Computed values

formula & space group & system & theory & remark & result & experiment \\
\hline
NaCa2Ru3O9 & P-3c1 & - & r²SCAN & - & ΔE$_f$ -1.84 eV atom⁻¹ & - \\
rutile osmium(IV) oxide & - & (110) biaxial strain, ε$_∥$ = -4.5%, ε$_⊥$ = 0 & r²SCAN & - & density of states N(E) averaged over approximately E$_F$ ± 0.2 eV 0.402 states/eV per atom; ħω_p (directional average) 3.829 eV; (ρλ)_avg over directions 14.21 10⁻¹⁶ Ω m²; total energy per atom referenced to zero strain 133.4 meV/atom; mean in-plane stress σ$_∥$ (positive = tensile) -50.20 GPa & - \\
FeBrF & #65 & - & r2SCAN+rVV10 & - & maximum on-site magnetic moment 3.46 Bohr magnetons; μ_0M_s 0.00 T; energy advantage of parallel spin alignment over the best alternative arrangement -41 meV per magnetic atom & - \\
Hf$_2$VSe$_6$ & #12 & isolated sheet, number of layers: 2 & PBE+D3(BJ) & - & cleavage energy E$_{cl}$ 0.50 J/m2 & - \\
SrZn$_2$P$_2$ & #164 & - & GGA-PBEsol & without LO-TO splitting & highest-frequency Γ mode without LO–TO splitting 298 cm⁻¹ & SrZn2P2 (P-3m1): highest zone-centre phonon 313 cm⁻¹ (film, Raman) \\
TaCo$_2$B$_3$ & #191 & - & r²SCAN & - & magnetization M 0.00 Bohr magnetons per atom & - \\
sodium acid fluoride (NaHF$_2$) & #166 & - & GLLB-SC & - & calculated direct gap E$_g$,dir 13.26 eV & - \\
LiBPbO$_4$ & #82 & cell parameters taken from LiBGeO$_4$ & PET-OMat-S (machine-learned potential) & - & lowest optical-branch frequency at the BZ center (negative for an imaginary mode) 146.6 cm⁻¹ & - \\
In$_3$AlF$_6$ & #58 & - & r²SCAN & - & volumetric mass density 4.72 g/cc; decomposition energy (negative if stable) 40 meV/atom; cohesive energy of the solid 4.24 eV atom⁻¹ & - \\
Ca$_2$HgAl$_2$ & #139 & - & GGA-PBEsol & - & ΔE$_f$ -0.17 eV atom⁻¹ & - \\
MoI$_2$F$_6$ & #69 & - & optB86b-vdW & - & average volume per atom 20.3 Å3/atom & - \\
NaSnCl3 & Pna21 & - & r2SCAN+rVV10 & - & volumetric mass density 3.18 g/cc; decomposition energy (negative if stable) 8 meV/atom; cohesive energy of the solid 3.29 eV atom⁻¹ & - \\